Calculated properties

crystal  space group  case  functional  mean atomic volume [Å^3/atom]  expt.
ZrV3S6  P6322  -  r2SCAN  18  -
LuNixFe1−xO3 (x = 0.5)  Pnma  substitutionally disordered alloy  r2SCAN+U  11  -
FeSi-type ruthenium monosilicide  -  -  r2SCAN  13  -
Ag2SnSSe2  Cmc21  -  PET-OMat-S (machine-learned potential)  27  -
TaPt4SSe9  P3m1  -  rev-vdW-DF2  21  -
ordered ZnS0.6Se0.4  R3m  -  MACE-MPA-0+D3(BJ) (machine-learned potential)  21  -
Co2ZrSi  Cmcm  -  r2SCAN  14  -
Ti7C6  R-3  -  PBEsol  11  -
RbCuBr2  C2/c  -  r2SCAN+rVV10  30  -
ZrTaS4  P2/m  -  r2SCAN+rVV10  21  -
Ca2Pd6Sb3  P-62m  -  r2SCAN  21  -
Hf2S2SeTe  P3m1  -  rVV10  25  -
PtCu  P213  -  r2SCAN  14  -
Pb2SiS4 (lead thiosilicate)  Fddd  -  r2SCAN+rVV10  26  Pb2SiS4 (P21/c): volume 24.43 Å³/atom (diffraction)
Ra3GaO5  I4/mcm  -  r2SCAN  19  -
Fe2IrBr8  Cm  -  r2SCAN+U+rVV10  29  -